InSe2Y (R3m) | DFT (r2SCAN) | V/N 28.8 Å3/atom
defect chalcopyrite zinc gallium sulfide (I-4), silicon incorporated on the gallium sublattice, 2c site (0, 0.5, 0.25), most favorable growth conditions for this defect | r2SCAN with HSE06 band edges (remark: further charges may be stable) | formation energy (E_F = E_g/2) 0.22 eV
HfNiSi4 (R-3m) | DFT-PBEsol | elastic tensor component C44 94.64 GPa | directionally averaged bare plasma frequency 3.492 eV | unscreened plasma frequency along c 4.111 eV | direction-averaged ρλ 19.90 10⁻¹⁶ Ω m² | ν (Hill average) 0.284 | longitudinal sound velocity v_l (polycrystalline) 6.139 km s⁻¹
IrPTi (P63mc) | DFT (r2SCAN) | total magnetic moment per atom 0.00 μB per atom
potassium calcium triiodide (Cmcm) | hybrid DFT (HSE06) | calculated band gap 4.62 eV
Cu2Hf3Se8Tl2 (C2/m) | r2SCAN+rVV10 | electron occupation of the 4p subshell per selenium atom 4.6 | centroid of the occupied Se 4p PDOS (E_VBM = 0) -3.12 eV
BiCa2LaO6 (P21/c) | hybrid DFT (HSE06) | calculated band gap 3.58 eV
rock-salt cerium monosulfide | revPBE (remark: in its own antiferromagnetic order) | total magnetic moment per atom 0.00 μB per atom
Cl6CsRbZr (P-31c) | r2SCAN+rVV10 | E_hull 90 meV/atom | E_coh per atom 4.00 eV atom⁻¹ | density 2.71 g/cm3
Al2RuCu (Fm-3m) | vdW-DF2 | frequency of the lowest Γ-point optical mode (negative values denote imaginary frequencies) 132.8 cm⁻¹
Hf3O20Pb7 (Cmmm) | r2SCAN+rVV10 | total magnetic moment per atom 0.00 μB per atom
C2H10Li2N2O8S2 (C2/c) | r2SCAN+rVV10 | V/N 8.4 Å3/atom; vs expt.: volume = 8.79 Å³/atom (293 K, diffraction)
SrAg2Zn10 (Fmmm) | DFT (r2SCAN) | (ρλ)_max (worst transport axis) 14.4 ×10⁻¹⁶ Ω m²
chromium dichloride (Pnnm), absolute temperature 300 K | r2SCAN+U | 50% thermal conductivity accumulation frequency 69 cm⁻¹ | 90% thermal conductivity accumulation frequency 151 cm⁻¹
C6H6Li2O6 (C2/m) | r2SCAN+rVV10 | electron density-of-states effective mass 5.8 m_0 | conduction band effective density of states N_c at 300 K 3.5e+20 cm^-3 | energy offset of the second conduction band from the first 0.19 eV | hole mass 13 m_0 | hole density-of-states effective mass 12 m_0 | valence-band effective DOS at 300 K 1e+21 cm^-3
Im-3m Ta(100)/Fm-3m ScN(100) | r2SCAN+rVV10 (remark: this method failed a lab check: work of separation) | interfacial work of separation 3.95 J/m²
TaV2Se2S4 (P3m1) | r2SCAN+rVV10 | average volume of tantalum atoms by Bader partitioning 13.2 Å³ | average volume of vanadium atoms by Bader partitioning 9.2 Å³ | average volume of selenium atoms by Bader partitioning 25.6 Å³ | average volume of sulfur atoms by Bader partitioning 23.9 Å³
Be15CrO16 (P-4m2) | r2SCAN+U (remark: without LO-TO splitting) | ω_max(Γ) 1097 cm⁻¹
FrGaO8S2 (P-3) | DFT (r2SCAN) | main component V_zz of the EFG tensor at S -3.00 ×10²¹ V/m² | sulfur electric field gradient (EFG) asymmetry parameter 0.00 | modulus of the sulfur nuclear quadrupole coupling e²Qq/h 5.03 MHz | highest pure quadrupole resonance frequency of sulfur 2.52 MHz
Ca2Ga3Rh (P63/mmc) | DFT (r2SCAN) | real part of the relative permittivity at 633 nm 2.2 | optical dielectric constant (imaginary part, 633 nm) 21
MnZr2Cl6 (P-3m1), (0001) surface | r2SCAN+U+rVV10 | surface energy γ 0.14 J/m²
TlCoUS3 (Cmcm) | DFT (r2SCAN) | shortest Co–S bond length 2.27 Å | shortest U–S bond length 2.71 Å | shortest Tl–S bond length 3.26 Å
CN2Ta2W (Amm2) | DFT (r2SCAN) | ΔE_f -0.85 eV atom⁻¹
B2Ba2CuO6 (C2/m) | r2SCAN+U | main component V_zz of the EFG tensor at Ba 11.1 ×10²¹ V/m² | barium electric field gradient (EFG) asymmetry parameter 0.12 | modulus of the barium nuclear quadrupole coupling e²Qq/h 63.3 MHz | highest pure quadrupole resonance frequency of barium 31.7 MHz | main component V_zz of the EFG tensor at Cu -6.06 ×10²¹ V/m² | copper electric field gradient (EFG) asymmetry parameter 0.16
CsPo4Rb2Ta (I-42m) | r2SCAN+rVV10 (remark: One compound that might be among its lowest competing phases, Ta21Po13 (structure by analogy, space group P6mm, with 136 atoms in its primitive cell), went uncalculated, so the energy above the hull may be too low) | E_hull 24 meV/atom
Ir9Mn2Ni (P4/mmm) | DFT (r2SCAN) | DOS at E_F 0.90 per eV per atom
C7V8 (P4332) | DFT (LDA) | V/N 9.1 Å3/atom
Au3Ca2Si (R-3m) | DFT (LDA) | ΔE_f -0.67 eV atom⁻¹
barium hexafluorohafnate (Cmme), aluminum incorporated on the hafnium sublattice | hybrid DFT (HSE06) (remark: further charges may be stable) | (0/1−) acceptor level above the valence band 1.74 eV | (0/1−) acceptor level below the conduction band 7.78 eV
Al2Cu5 (Cccm) | DFT (r2SCAN) | imaginary part of the interband dielectric function at 3 eV 9.2 | imaginary part of the interband dielectric function at 5 eV 7.0
Ca2In2S5 (P-3m1), absolute temperature 600 K | r2SCAN+rVV10 | κ_lat 3.4 W/mK | k_L (no isotope scattering) 3.5 W/mK | lattice thermal conductivity κ_L for 100 nm grains 2.7 W/mK | phonon thermal diffusivity 2.1 mm²/s | isochoric heat capacity per unit volume 1.62 MJ/(m³ K) | heat-capacity-weighted relative anharmonic linewidth (% of phonon frequency) 2.8
Mn6PtRu (P4/mmm) | DFT (r2SCAN) | single-crystal elastic constant C11 188 GPa | single-crystal elastic constant C12 102 GPa | single-crystal elastic constant C13 95.3 GPa | single-crystal elastic constant C33 184 GPa | single-crystal elastic constant C44 117 GPa | single-crystal elastic constant C66 115 GPa